Q: What does hybrid DFT (HSE06) give for BiCdSb (space group No. 2)?
A: The calculated bandgap energy is 0.00 eV.

Task: estimate the LDA (VWN) result for CdRhPdZn (space group F-43m).
Answer: calculated bandgap energy 0.00 eV

Q: What does hybrid DFT (HSE06) give for chalcopyrite magnesium silicon phosphide (space group No. 122)?
A: The calculated bandgap energy is 2.01 eV.
As measured, it has a band gap of 2.34 eV (chalcopyrite, UV-vis-NIR transmittance).

Task: estimate the r²SCAN+SOC result for Ga₂Pt₄TaSc (space group No. 187) (at 3 gigapascals).
Answer: calculated bandgap energy 0.00 eV

Task: estimate the mTASK result for Hf₂GePtS₈ (space group No. 12).
Answer: calculated bandgap energy 1.32 eV

Task: estimate the DFT (r2SCAN) result for KNaMg2Si4O10F2 (space group C2/m) (-1.5% uniaxial strain along [100]).
Answer: calculated bandgap energy 6.15 eV

Task: estimate the r²SCAN+SOC result for Au₃V (space group No. 221) (cell parameters taken from VPt₃).
Answer: calculated bandgap energy 0.00 eV

Q: What does DD-RSH-CAM with spin-orbit coupling give for InCl3 (space group C2/m)?
A: The calculated bandgap energy is 6.95 eV.

Q: What does hybrid DFT (HSE06) give for Ag₂PHSe₄ (space group No. 1)?
A: The calculated bandgap energy is 1.97 eV.

Task: estimate the DFT (PBEsol) result for Pb₂V (space group No. 70) (cell parameters taken from TaPb₂).
Answer: calculated bandgap energy 0.00 eV

Task: estimate the hybrid DFT (HSE06) result for lithium yttrium molybdate (space group No. 2).
Answer: calculated bandgap energy 4.94 eV

Q: What does hybrid DFT (HSE06) give for Pb₂Cl₃F (space group No. 12)?
A: The calculated bandgap energy is 4.09 eV.

Q: What does hybrid DFT (HSE06) give for SnPd₂SrSi (space group No. 129)?
A: The calculated bandgap energy is 0.00 eV.

Q: What does hybrid DFT (HSE06) give for LiLa2LuSi2O8F2 (space group P-1)?
A: The calculated bandgap energy is 7.08 eV.

Task: estimate the DFT (r2SCAN) result for InGa7 (space group I4/mmm).
Answer: calculated bandgap energy 0.00 eV

Q: What does DFT (r2SCAN) give for AlCu₄Zr (space group No. 191)?
A: The calculated bandgap energy is 0.00 eV.

Task: estimate the HISS result for B2 GaCo (at 15 gigapascals).
Answer: calculated bandgap energy 0.00 eV

Q: What does LC-ωPBE give for Ba2Ti2SnO8 (space group C2/m)?
A: The calculated bandgap energy is 9.91 eV.

Task: estimate the hybrid DFT (HSE06) result for Sn₂FeTi₅O (space group No. 8).
Answer: calculated bandgap energy 0.00 eV

Task: estimate the hybrid DFT (HSE06) result for ZrVP₃O₁₂ (space group No. 161).
Answer: calculated bandgap energy 2.61 eV

Q: What does hybrid DFT (HSE06) give for Mg3BN3 (space group P63/m) (at 9 GPa)?
A: The calculated bandgap energy is 3.54 eV.

Q: What does vdW-DF-cx give for C₁₆H₂₄Cl₂N₂O₄ (space group No. 2) (-2% isotropic strain within the (001) plane)?
A: The calculated bandgap energy is 1.59 eV.

Q: What does r²SCAN+SOC give for V₂TaN₃ (space group No. 157)?
A: The calculated bandgap energy is 0.00 eV.

Q: What does DFT (r2SCAN) give for SrPdP₂O₈ (space group No. 147)?
A: The calculated bandgap energy is 2.13 eV.

Q: What does rVV10 give for InS (space group Fmm2)?
A: The calculated bandgap energy is 0.40 eV.
Measurements on InS (orthorhombic, Pnnm) find a band gap of 2.07 eV (4.2 K).

Task: estimate the hybrid DFT (HSE06) result for DyHfN2I (space group P3m1) (remark: 4f levels left out).
Answer: calculated bandgap energy 2.03 eV

Task: estimate the DD-r²SCANH with spin-orbit coupling result for ZnCd₃Se₄ (space group No. 215).
Answer: calculated bandgap energy 1.87 eV

Task: estimate the SCAN0 result for C₁₀H₆Al₂F₄N₄ (space group No. 12).
Answer: calculated bandgap energy 5.80 eV

Task: estimate the hybrid DFT (HSE06) result for Ag₆SbAsS₆ (space group No. 146).
Answer: calculated bandgap energy 1.79 eV

Q: What does DFT (r2SCAN) give for chalcopyrite zinc silicon nitride (-1% isotropic strain within the (110) plane)?
A: The calculated bandgap energy is 3.78 eV.

Task: estimate the CAM-B3LYP result for Bi₂Mg₂Ca (space group No. 164) (structure from r2SCAN with the rVV10 vdW correction).
Answer: calculated bandgap energy 3.34 eV

Q: What does hybrid DFT (HSE06) give for CdMg₄Te₅ (space group No. 156)?
A: The calculated bandgap energy is 2.49 eV.